First-principles data

* ordered Na0.5Li0.5TaO3 (space group R3), (1+1) SL: DFT (PBEsol) cell volume per atom 11.3 Å³/atom
* 2H-SnS2 (space group P-3m1), S vacancy, in the growth that favours it most: r²SCAN+rVV10 with HSE06 band edges (remark: further charges may be stable) E_form at the VBM (q = +2) -1.03 eV, E_form at the VBM (q = +1) 0.22 eV, E_form at the VBM (q = 0) 1.58 eV
* MgCo2Si (space group P4/mmm): DFT (r2SCAN) bulk elastic modulus 142 GPa
* NASICON-type RbSn2(PO4)3, point defect V_Rb, 3a site at x = 0, y = 0, z = 0, growth conditions giving the lowest defect formation energy: r²SCAN with HSE06 band edges (remark: further charges may be stable) E_form at the VBM (q = 0) 1.58 eV, E_form at the VBM (q = -1) 3.14 eV
* AgCd2InS4 (space group Cm): r²SCAN+rVV10 and r²SCAN Fröhlich polaron constant α of conduction electrons 0.477, binding energy of the electron polaron 15 meV, m*_pol (electron) 0.15 mₑ, hole Fröhlich parameter αh 1.32, hole polaron binding energy 41 meV, mean longitudinal optical phonon energy 31 meV
* ZnAl (space group Cm): DFT (r2SCAN) electronic DOS at the Fermi energy 0.32 per eV per atom
* Ca2RuPt3Ge4 (space group P-4m2): DFT (r2SCAN) ⟨V_Bader⟩(Ca) 13.4 Å^3, ⟨V_Bader⟩(Ru) 19.7 Å^3, ⟨V_Bader⟩(Pt) 24.4 Å^3, ⟨V_Bader⟩(Ge) 16.1 Å^3
* LaCo4Zn8 (space group I4/mmm): DFT (r2SCAN) elastic stiffness constant C11 208 GPa, elastic stiffness constant C12 38.7 GPa, elastic stiffness constant C13 60.1 GPa, elastic stiffness constant C33 214 GPa, elastic stiffness constant C44 19.6 GPa, elastic stiffness constant C66 24.4 GPa
* RbK4AuP2 (space group P6_3/mmc): r²SCAN with spin–orbit coupling hole-band spin splitting 0.00 meV, VB spin-splitting coefficient α 0.00 eV Å, spin-orbit-induced spin splitting in the conduction band 0.00 meV, spin-splitting coefficient α for conduction electrons 0.00 eV Å
* FeNi6Ag (space group P4/mmm): DFT (r2SCAN) imaginary dielectric function ε2 (interband only) at 0.5 eV 52, imaginary dielectric function ε2 (interband only) at 0.75 eV 40, imaginary dielectric function ε2 (interband only) at 1 eV 39, imaginary dielectric function ε2 (interband only) at 1.25 eV 39, imaginary dielectric function ε2 (interband only) at 1.5 eV 34, imaginary dielectric function ε2 (interband only) at 2 eV 23
* BaNpTcO6 (space group P312): DFT (r2SCAN) size of the spin moment per neptunium atom with spin-orbit interaction included 1.16 μB, size of the spin moment per technetium atom with spin-orbit interaction included 1.58 μB
* SrPtIrO6 (space group P312), 600 K: DFT (r2SCAN) frequency below which phonons contribute 50% of κL 67 cm^-1, frequency below which phonons contribute 90% of κL 179 cm^-1
* HfTi2InC (space group P4/mmm): DFT (PBEsol) single-crystal elastic constant C33 330.8 GPa, single-crystal elastic constant C44 73.33 GPa, Poisson's ratio νH in the Hill approximation 0.252, longitudinal wave velocity of the polycrystalline aggregate 5.792 km/s, transverse wave speed cT in a polycrystalline solid 3.335 km/s, elastic-constant Debye temperature TD 438.9 K
* Lu5Si3–Si (111) interface, with interfacial Zr: DFT (r2SCAN) interfacial energy σ 0.36 J m-2
* T′-lanthanum cuprate (space group I4/mmm), (100) in-plane biaxial strain of +0.8%: MACE-MPA-0 (machine-learned potential) cell volume per atom 14.8 Å³/atom [observed: unstrained La2CuO4 (Cmce): volume = 13.63 Å³/atom (diffraction)]
* SbP5O14 (space group Pnma), point defect Sb_i: r²SCAN with HSE06 band edges (remark: further charges may be stable) 0–0 transition energy for electron capture starting from charge state +5 4.41 eV, Franck–Condon shift for electron capture at charge +5 1.93 eV, mean energy of the phonons coupled to electron capture by a center of charge +5 80 meV, classical barrier for nonradiative electron capture in the +5 charge state 0.79 eV, emission peak energy for radiative electron capture in charge state +5 2.48 eV, emission FWHM at 300 K for electron capture in charge state +5 0.97 eV
* α-quartz silica (space group P3_221), F_O-Mg_Si complex: PBE0 (remark: the host may rearrange around F_O–Mg_Si(+1)) (0/+1) CTL above the VBM 1.62 eV
* Bi6Cr2O15 (space group Ccc2), (100) slab, half a plane of O termination above O: DFT (r2SCAN) energy of occupied surface states above the valence band maximum 0.67 eV, energy of the lowest unoccupied surface state below the CBM 0.18 eV, scalar surface stress ½ Tr f (positive if tensile) -0.1 N/m
* antiperovskite Nd3InC: r²SCAN with spin–orbit coupling (remark: The undoped crystal's own electrons and holes change the coefficient by 10 μV/K or more up to 10²¹ per cm³ at 300 K, up to 10²¹ at 600 K and up to 10²¹ at 900 K, and the second set's often at heavier doping and lower temperature too. Those values hang on the overlap, and on giving electrons and holes the same relaxation time. r2SCAN can close a real gap. In the DFT code and without spin-orbit coupling, HSE06 gives these bands no gap) intrinsic S at 300 K 13 μV K⁻¹, intrinsic S at 600 K 25 μV K⁻¹, intrinsic S at 900 K 27 μV K⁻¹
* SnSb7 (space group Pm): r²SCAN+rVV10 electronic DOS at the Fermi energy 0.26 per eV per atom
* Cs2KWF6 (space group R-3m): r²SCAN+U fluorine 2p occupation number per atom 5.7, fluorine 2p band centre (filled states only, valence band top at zero) -5.00 eV
* CaCu2Zn2 (space group I4/mmm): DFT (r2SCAN) bulk elastic modulus 74 GPa
* CaY2AlN (space group P4/mmm): DFT (r2SCAN) cell volume per atom 22.1 Å³/atom
* BaLa2Ni (space group R3m): hybrid DFT (HSE06) average DOS within approximately ±0.2 eV of the Fermi level 1.015 states/eV per atom, mean carrier speed at the Fermi energy 2.058 10⁵ m/s
* diamond-cubic Ge (space group Fd-3m), P on Ge's site next to interstitial H: hybrid DFT (HSE06) net spin moment at charge 0 0 μB
* GeS2 (space group I-42d): hybrid DFT (HSE06) calculated energy band gap 3.77 eV [observed: GeS2 (amorphous): optical gap = 3.15 eV]
* NbMoS4 (space group Cmm2): r²SCAN+rVV10 magnetization M 0.00 μB per atom
* MgFe2B6 (space group Immm): DFT (r2SCAN) cell volume per atom 8.4 Å³/atom
* CaPt3O7 (space group R-3): DFT (r2SCAN) cell volume per atom 13.5 Å³/atom
* HfSn2S6 (space group R-3), at 2 GPa: optB88-vdW lowest optical phonon frequency at Γ (imaginary shown as negative) 17.30 cm^-1
* Sr (space group Fm-3m): revPBE magnetization M 0.07 μB per atom
* monoclinic lanthanum tantalate, p-type conduction: HSE06 with spin–orbit coupling Seebeck coefficient S at T = 600 K and doping concentration 1e+18 cm⁻³ 811 μV K⁻¹, Seebeck coefficient S at T = 600 K and doping concentration 1e+19 cm⁻³ 612 μV K⁻¹, Seebeck coefficient S at T = 600 K and doping concentration 1e+20 cm⁻³ 415 μV K⁻¹, Seebeck coefficient S at T = 600 K and doping concentration 1e+21 cm⁻³ 225 μV K⁻¹